Computed values

DFT-r2SCAN gives a (111)-oriented CsFeSe2 surface (C2/c, monoclinic) a surface energy σ of 0.3 J/m2. r2SCAN+U gives BaCoF5 (C2/m, monoclinic) an E_above_hull of 36 meV atom⁻¹ and a mass per unit volume of 5.03 g/cm3. DFT-r2SCAN gives Heusler ScPd2Al a free-carrier plasma frequency of 5.9 eV, a r.m.s. band velocity at the Fermi level of 0.68 ×10⁶ m/s, a logarithmic average phonon frequency ω_log of 9.7 meV, a coupling-weighted RMS phonon energy of 14 meV, a λ⟨ω²⟩ of 100 meV² and an energy below which phonons contribute 50% of the EPC constant λ of 9.8 meV. DFT-r2SCAN predicts that MgRuZn (Imma, orthorhombic) has an unsigned quadrupole coupling constant (QCC) of Ru of 78.6 MHz, a highest nuclear quadrupole resonance frequency of ruthenium of 21.4 MHz, an electric field gradient (EFG) V_zz at zinc nuclei of -10.7 ×10²¹ V/m², a η_Q(Zn) of 0.69, an unsigned quadrupole coupling constant (QCC) of Zn of 31.4 MHz and a highest nuclear quadrupole resonance frequency of zinc of 8.75 MHz. DFT-r2SCAN gives Sr2MgZn3Si4 (P-4m2, tetragonal) a D(E_F) of 0.20 per eV per atom. r2SCAN+U gives CaFe2Si4O12 (C2, monoclinic) a shear modulus G of 68 GPa and a modulus of elasticity of 172 GPa. r2SCAN+rVV10 shifted to the HSE06 gap gives C8H6EuNO8 (P-1) a lowest photon energy with direct absorption coefficient α_dir ≥ 1 μm⁻¹ of 2.82 eV, a theoretical absorption edge offset above E_g of 0.01 eV, a lowest photon energy with direct absorption coefficient α_dir ≥ 10 μm⁻¹ of 3.00 eV, an α at 589 nm (direct transitions only) of 0.00 per μm and an ideal solar cell efficiency for a 0.5 μm thick absorber with direct absorption only of 6.7 %. HSEsol+SOC predicts that Ni2Pd2Au3In2 (P1) (P1 order) has a theoretical VBM–CBM gap of 0.0 eV. DFT-r2SCAN gives NbCo4Cu (F-43m) a d ln M/d ln V of 1.27 and a bulk modulus of 194 GPa. DFT-r2SCAN predicts that La4CrOSe6 (Pmn2_1, orthorhombic) has an electron effective mass of 5.90 m0. HISS predicts that MnSiO3 (R-3, rhombohedral) (under biaxial strain of +0.8% in the (0001) plane) has a V/N of 9 Å³ per atom. Experiment gives unstrained MnSiO3 (P-1) a volume of 11.50 Å³/atom (diffraction). r2SCAN+rVV10 with HSE06 band edges predicts that a Sn monovacancy in Janus SnSeS (in the growth environment that most promotes this defect) has a formation energy E_f of the defect with charge +4 for a Fermi level at the top of the valence band of 0.21 eV, a formation energy E_f of the defect with charge +3 for a Fermi level at the top of the valence band of 0.79 eV, a formation energy E_f of the defect with charge +2 for a Fermi level at the top of the valence band of 0.43 eV, a formation energy E_f of the defect with charge +1 for a Fermi level at the top of the valence band of 0.91 eV, a formation energy E_f of the defect with charge 0 for a Fermi level at the top of the valence band of 1.59 eV and a formation energy E_f of the defect with charge -1 for a Fermi level at the top of the valence band of 3.87 eV. r2SCAN+rVV10 with HSE06 band edges predicts that F on the Se site in SrLaAsSe (R3m, rhombohedral) (in the growth environment that most promotes this defect) has a formation energy ΔE_f with the Fermi level at the center of the bandgap of 0.15 eV. DFT-r2SCAN gives La3Au4Zn7 (C2/m, monoclinic) a D(E_F) of 0.45 per eV per atom. r2SCAN+rVV10 gives Cs2SnS3 (C2/m, monoclinic) (300 K) an a-axis phonon thermal conductivity κ_ph of 0.41 W m-1 K-1, a lattice thermal conductivity κ_l in the b direction of 0.62 W m-1 K-1 and a κ_L,c of 0.40 W m-1 K-1. r2SCAN+U+rVV10 predicts that Cu(HSeO3)2·2H2O (P2_1/c, monoclinic) has a mean Cu spin magnetic moment including the spin polarization it induces of 1 μB.